First-principles data

Compound	Symmetry	Case	Functional	Volume [Å³/atom]	expt.
Bi4Te3S3	R3m	-	r2SCAN+rVV10	30.3	-
Sr3SSe2	P-3m1	+0.5% uniaxial strain along [1-100]	optB86b-vdW	29.3	-
Tl3CuNb2Se12	P21/c	-	vdW-DF3-opt2	26.2	volume 26.09 Å³/atom (175 K, diffraction)
CeSCl	Pbca	-	HSE06+D3	26.1	-
TaCo3	I4/mmm	-	DFT-r2SCAN	12.1	TaCo3 (Pm-3m): volume 12.36 Å³/atom (diffraction)
hexagonal cadmium(II) selenide	-	-1% biaxial strain in the (11-20) plane	PET-OMat-S (machine-learned potential)	29.6	unstrained CdSe (P63mc): volume 28.05 Å³/atom (diffraction)
Sc4AuSnO	Cmcm	-	DFT-r2SCAN	19.4	-
CaIr2SiPb	I4mm	-	PET-OMAD-S (machine-learned potential)	19.6	-
Cd3MnTe4	Pmm2	-	r2SCAN+rVV10	33.6	-
LiMgPtSn	F-43m	-	DFT (LDA)	16.0	volume 16.36 Å³/atom (diffraction)
γ-MoC	P-6m2	-	DFT (LDA)	10.1	-
TlBiCuCl6	C2	-	r2SCAN+rVV10	29.3	-
IrCo4	C2/m	-0.8% uniaxial strain along [100]	DFT-PBEsol	11.1	-
Ti3MoRu2	P4/mmm	-	SevenNet-0 (machine-learned potential)	15.1	-
Ba12Sr6Mg	R-3	-	DFT-r2SCAN	62.6	-
KAlHF3	Cmmm	-	r2SCAN+rVV10	12.3	-
Ti3Fe4Ge2Si2	Immm	-	DFT-r2SCAN	13.8	-
anti-rutile dititanium nitride	-	-	PET-OMAD-S (machine-learned potential)	12.0	volume 12.37 Å³/atom (diffraction)
Nb6PdGa	Pm-3	-	DFT-r2SCAN	17.3	-
Pb8Si7C	R3m	-	DFT-PBEsol	28.0	-
zinc metasilicate ilmenite	-	at 5 GPa	rigid-ion Morse (force field)	8.9	ZnSiO3 (C2/c) at ambient pressure: volume 11.05 Å³/atom (diffraction)
CdZn4Te5	R3m	-	DFT-r2SCAN	29.9	-
MgZrAg2	P4/mmm	-	DFT-r2SCAN	19.0	-
HgGaI	P3m1	-	r2SCAN+rVV10	31.2	-
PtNi6Au	P4/mmm	-1.5% biaxial strain in the (001) plane	EAM (force field)	11.8	-
K3HF2	P-3m1	-	DFT-PBEsol	19.6	-
B3P2Sb	P3m1	+0.75% biaxial strain in the (0001) plane	DFT-PBEsol	13.7	-
ZrSnGe2O8	Cmmm	2 + 2 superlattice	DFT-HSE06	10.8	-
Rb2MnPo2S6	P63/mcm	-	r2SCAN+rVV10	28.2	-
Pt2AgCu4	R3m	-	SevenNet-0 (machine-learned potential)	14.1	-
Be2Sn2As3P	C2	-	r2SCANh	21.5	-
Ba2BiSbO6	R-3	-	PET-MAD-S 1.6 (machine-learned potential)	15.7	volume 15.66 Å³/atom (diffraction)